Simulation summary

B1 niobium monocarbide by MS2 -> cell volume per atom 11 A^3/atom; vs experimental value: volume 11.16 Å³/atom (diffraction)
CrTi2NbN4 (R3m) by SevenNet-0 (machine-learned potential) -> cell volume per atom 10 A^3/atom
TiAs (titanium arsenide) (No. 187), -2% biaxial strain in the (0001) plane by r²SCAN -> cell volume per atom 17 A^3/atom
TiWNi2Si2 (No. 11) by r²SCAN -> cell volume per atom 13 A^3/atom
Hf4PdAu (P4/mmm) by r²SCAN -> cell volume per atom 20 A^3/atom
HfTi2CrC4 (No. 12) by r²SCAN -> cell volume per atom 10 A^3/atom
C12H18Cl3NO2Si2Ti (P-1) by r2SCAN+rVV10 -> cell volume per atom 12 A^3/atom
Cs3SrPb2Cl9 (No. 164) by r2SCAN+rVV10 -> cell volume per atom 36 A^3/atom